First-principles data

PBEsol ΔSCF, scaled to measurement predicts that La5 Lu1 N22 Si12 (P4nc) has an estimated energy of the first Ce³⁺ 4f–5d absorption band of 2.68 eV.